r²SCAN predicts that LaMg2Ag3 (P4/mmm) has an average Bader charge of La of 1.09 e, an average Bader charge of Mg of 1.54 e and an average Bader charge of Ag of -1.39 e.
GGA-PBEsol predicts that Co2Pd (I4/mmm) has an electron-phonon resistivity at 300 K of 3.0 μΩ·cm.
GGA-PBEsol predicts that Sn6STe5 (P-3m1) (under biaxial strain of -1.5% in the (10-10) plane) has a minimum optical phonon frequency ω_min at the Γ point (imaginary modes negative) of -27.87 cm^-1.
r²SCAN gives Zr2Ni12P7 (P-6) a real dielectric function ε1(633 nm) of 1.7 and an optical dielectric constant (imaginary part, 633 nm) of 15.
r²SCAN gives Na3OsH7 (P42/mnm) a mean on-site interatomic force constant (IFC) for Na of 40 N/m, a mean on-site interatomic force constant (IFC) for Os of 693 N/m and a mean on-site interatomic force constant (IFC) for H of 96 N/m.
r²SCAN gives LaPdIn2 (Cmcm) a C11 of 121 GPa, a C12 of 65.0 GPa, a C13 of 73.2 GPa, a C22 of 95.6 GPa, a C23 of 55.2 GPa and a C33 of 102 GPa.
HSE predicts that a (100) slab of CaBiS2Cl (C2/m) (13.2 Å thick layer) has a computed minimum vertical band gap of 2.038 eV.
DFT-LDA predicts that Mn6Zn7 (R-3m) (remark: not the ground state) has a net spin moment of 1.47 μB/atom.
r2SCAN+D3(BJ) predicts that substitutional Ge on the As site (site 2 of 2) in a sheet of As2O3 (1 of 8 replaced) (remark: doubtful) has a conduction band minimum below the vacuum level of 4.57 eV.
Tersoff (force field) gives wurtzite ZnO (P63mc) (remark: without LO-TO splitting) a highest optical phonon frequency at Γ of 662 cm^-1. Experiment gives ZnO (P63mc) a highest zone-centre phonon of 552 cm⁻¹ (the silent B1 mode, at 10 K, by inelastic neutron scattering, on a single crystal).
r2SCAN+U shifted to the HSE06 gap gives Cs2SrCoF6 (Fm-3m) a lowest photon energy with direct absorption coefficient α_dir ≥ 10 μm⁻¹ of 8.06 eV, an absorption coefficient at 589 nm from direct transitions of 0.00 per μm and a maximum theoretical PV efficiency for a 0.5-micrometer-thick absorber (direct absorption only) of 0.0 %.
r²SCAN predicts that Na6Li6Hf4Ti3S18 (P-1) has an E_f of -1.59 eV/atom.
r²SCAN predicts that amorphous Fe67B17P16 (remark: a learned potential made the glass) has a harmonic heat capacity at 500 K of 0.530 J/g·K and a harmonic heat capacity at 600 K of 0.539 J/g·K.
r²SCAN predicts that Li2AuIn (F-43m) has a shear modulus G of 22.5 GPa, a Young's modulus (Y) of 60.1 GPa, a Poisson's ratio (μ) of 0.34, a D_calc of 7.96 g/cc, a K of 61.8 GPa and an elastic anisotropy (universal index) of 3.9.
r²SCAN gives quadruple perovskite PrCu3Mn4O12 (Im-3) a ⟨μ_spin(Mn)⟩ including induced moments of 2.49 μB.
r²SCAN predicts that BaSr2Y6O12 (P-6) has a C11 of 189 GPa, a C12 of 71.2 GPa, a C13 of 81.1 GPa, a C33 of 279 GPa and a C44 of 64.7 GPa.
r²SCAN gives MgPd12Ga3 (P4/mmm) an average Bader volume per Mg atom of 5.4 Å^3, an average Bader volume per Pd atom of 16.3 Å^3 and an average Bader volume per Ga atom of 11.9 Å^3.
r²SCAN gives the (10-12) surface of YCuZnAs2 (P3m1) (ending in As over YCu, from the bulk band edges) a valence band maximum below the vacuum level of 3.88 eV.
r2SCAN+U gives K2UCl4F2 (P-1) an energy above the hull (EAH) of 28 meV/atom and a D_calc of 3.56 g/cc.
r2SCAN + spin-orbit coupling gives electrons in CdAlBiTe (R3m) (remark: The undoped crystal's own electrons and holes change the coefficient by 10 μV/K or more up to 10¹⁸ per cm³ at 600 K and up to 10¹⁸ at 900 K, and the second set's often at heavier doping and lower temperature too. Those values hang on the gap, and on giving electrons and holes the same relaxation time. r2SCAN can close a real gap. HSE06 gives these bands a gap of 0.08 eV) a thermopower at 900 K for a doping level of 1e+18 cm⁻³ of -68 μV K⁻¹ and a thermopower at 900 K for a doping level of 1e+19 cm⁻³ of -107 μV K⁻¹.
r2SCAN+U predicts that Ca2BiCrO6 (Cmc21) has an effective mass of electrons of 14.00 m₀.
HSE predicts that RaBe2Si2O7 (Pmn21) has a computed direct gap Eg^dir of 7.53 eV, a computed energy gap including spin-orbit interaction of 7.27 eV and a computed minimum direct band gap with spin-orbit coupling of 7.50 eV.
r²SCAN gives Sc6BSe5 (C2/m) an unscreened Drude plasma frequency ħω_p of 3.54 eV, a lowest principal unscreened plasma frequency of 3.43 eV, a first (lowest) plasmon energy of 18.23 eV, a solar absorptance of an opaque sample of 64 %, a T_lum (film thickness 10 nm) of 55 % and a width of the energy range where the principal components of Re ε differ in sign of 0.00 eV.
r²SCAN predicts that trippkeite CuAs2O4 has a ⟨μ_spin(Cu)⟩ including induced moments of 1 μB.
r2SCAN+rVV10 with HSE06 band edges gives In on Cd's site in defect chalcopyrite CdAl2Te4 (I-4) (in the growth that favours it most) an E_form (EF at midgap) of 0.18 eV.
r²SCAN gives a (110) slab of Sr3Ga2P4 (C2/c) (Sr termination above P, from the bulk band edges) a conduction band minimum below the vacuum level of 1.65 eV.
r2SCAN+rVV10 predicts that CsIr2B2 (Fddd) has a shear modulus G of 59 GPa and a Young's modulus (Y) of 156 GPa.
r²SCAN predicts that La2ZrCu (Cmmm) has a dNN(Cu–Cu) of 2.58 Å, a minimum zirconium–copper bond distance d_min of 2.75 Å and a minimum lanthanum–copper bond distance d_min of 2.95 Å.
r2SCAN+rVV10 predicts that Zn2BeCl6 (C2/c) has an E_f of -1.50 eV/atom.
HSE predicts that usovite-type Ba2CaCuCr2F14 has a max abs(m) in Cr atomic spheres of 2.40 μB and a max abs(m) in Cu atomic spheres of 0.82 μB.
r²SCAN gives La2Ag3Al5 (Ibam) a shear modulus G of 43.0 GPa, a Young's modulus (Y) of 110 GPa, a Poisson's ratio (μ) of 0.27, a D_calc of 5.77 g/cc, a K of 81.0 GPa and an elastic anisotropy (universal index) of 0.48.
HSE gives TlVPS5 (C2/m) a computed electronic band gap of 1.37 eV.